Computed values

wurtzite magnesia (MgO) / PET-OMAD-S (machine-learned potential) / mean linear thermal expansion coefficient at 300 K: 4.676 10⁻⁶/K / mean Grüneisen parameter at 300 K: 0.590 / heat capacity at constant pressure at 300 K: 36.88 J/(mol K) / entropy at 298.15 K: 30.70 J/(mol K) [experiment: MgO (Fm-3m): linear thermal expansion coefficient 10.5 10⁻⁶/K (300 K, handbook value), Grüneisen parameter 1.53, heat capacity 37 J/(mol K), standard entropy 6.4 cal/(mol K) (298 K, low-temperature heat capacity)]
orthorhombic Y₂LuO₄I [Cmc2₁] / PBEsol, harmonic / ratio of the lowest phonon gap's upper edge to its lower (1 if there is no gap) by PBEsol: 1.06 / zero-point energy by PBEsol: 51.7 meV per atom / vibrational entropy at 298 K by PBEsol: 204.8 J/(mol K)
AlSb [F-43m], at 4 GPa / PBEsol / mean Grüneisen parameter at 300 K: 0.114 / heat capacity at constant pressure at 300 K: 44.90 J/(mol K) / entropy at 298.15 K: 65.78 J/(mol K) [experiment: AlSb (F-43m) at ambient pressure: Grüneisen parameter 0.6 (high-temperature value, thermal expansion), heat capacity 48.4 J/(mol K) (273 K); AlSb (cubic, F-43m) at ambient pressure: standard entropy 64.9 J/(mol K) (298 K)]
stannite-type CZGS (Cu2ZnGeS4) / PET-OMAD-S (machine-learned potential) / lowest optical phonon at the zone centre (negative if imaginary): 80.19 cm⁻¹ / mean linear thermal expansion coefficient at 300 K: 7.588 10⁻⁶/K / mean Grüneisen parameter at 300 K: 0.911 / heat capacity at constant pressure at 300 K: 181.28 J/(mol K) / entropy at 298.15 K: 242.24 J/(mol K)
galena (lead sulphide) (PbS) [Fm3̄m] / PET-OMAD-S (machine-learned potential) / mean linear thermal expansion coefficient at 300 K: 22.49 10⁻⁶/K / mean Grüneisen parameter at 300 K: 2.297 / heat capacity at constant pressure at 300 K: 50.70 J/(mol K) / entropy at 298.15 K: 92.40 J/(mol K) [experiment: linear thermal expansion coefficient 20.27 10⁻⁶/K (cubic, 300 K), Grüneisen parameter 1.94 (galena), heat capacity 49.6 J/(mol K) (galena, 273 K), standard entropy 91.3 J/(mol K) (cubic, 298 K)]
cubic InNi₂Tb [Fm3̄m] / PBEsol, quasi-harmonic to first order, at constant pressure, with the electrons' part, if any / heat capacity at constant pressure at 300 K by PBEsol: 102.0 J/(mol K)
rock-salt LiCl [Fm-3m] / PET-OMAD-S (machine-learned potential) / mean linear thermal expansion coefficient at 300 K: 46.58 10⁻⁶/K / mean Grüneisen parameter at 300 K: 2.072 / heat capacity at constant pressure at 300 K: 49.94 J/(mol K) / entropy at 298.15 K: 58.06 J/(mol K) [experiment: linear thermal expansion coefficient 44 10⁻⁶/K, Grüneisen parameter 1.54 (expansion), heat capacity 48 J/(mol K) (298.15 K, evaluated compilation), standard entropy 59 J/(mol K) (cubic)]
GdCo12B6 [R-3m] / PBEsol, quasi-harmonic to first order, at constant pressure, with the electrons' part, if any / heat capacity at constant pressure at 300 K by PBEsol: 393 J/(mol K)
tetragonal In₂BaPo₄ [I422], element: Ba / PBEsol, harmonic / ratio of the lowest phonon gap's upper edge to its lower (1 if there is no gap) by PBEsol: 1.24 / zero-point energy by PBEsol: 14.3 meV per atom / vibrational entropy at 298 K by PBEsol: 381.5 J/(mol K) / harmonic heat capacity at 298 K by PBEsol: 172.2 J/(mol K) / mean frequency of Ba's vibrations by PBEsol: 70 cm⁻¹
α-chromium metal (Cr), under 8 GPa / PBEsol / mean linear thermal expansion coefficient at 300 K: 5.469 10⁻⁶/K / mean Grüneisen parameter at 300 K: 1.544 / heat capacity at constant pressure at 300 K: 22.24 J/(mol K) / entropy at 298.15 K: 21.16 J/(mol K) [experiment: Cr (Im-3m) at ambient pressure: linear thermal expansion coefficient 6.2 10⁻⁶/K (298 K, wrought), heat capacity 23.9 J/(mol K) (at STP), standard entropy 23.8 J/(mol K) (298.15 K, evaluated compilation); Cr (bcc, Im-3m) at ambient pressure: Grüneisen parameter 1.5]
β1-ZnNi [P4/mmm], element: Zn / PBEsol, harmonic / ratio of the lowest phonon gap's upper edge to its lower (1 if there is no gap) by PBEsol: 1 / zero-point energy by PBEsol: 34.2 meV per atom / vibrational entropy at 298 K by PBEsol: 60.4 J/(mol K) / harmonic heat capacity at 298 K by PBEsol: 46.4 J/(mol K) / mean frequency of Zn's vibrations by PBEsol: 182 cm⁻¹ / root-mean-square displacement of Zn along one axis at 298 K by PBEsol: 0.074 Å
monoclinic ZrPbF₈ [Pc] / PET-MAD, harmonic (on a structure that the potential relaxed and DFT didn't) / ratio of the lowest phonon gap's upper edge to its lower (1 if there is no gap) by a learned potential: 1 / zero-point energy by a learned potential: 52.3 meV per atom / vibrational entropy at 298 K by a learned potential: 232 J/(mol K) / harmonic heat capacity at 298 K by a learned potential: 210 J/(mol K)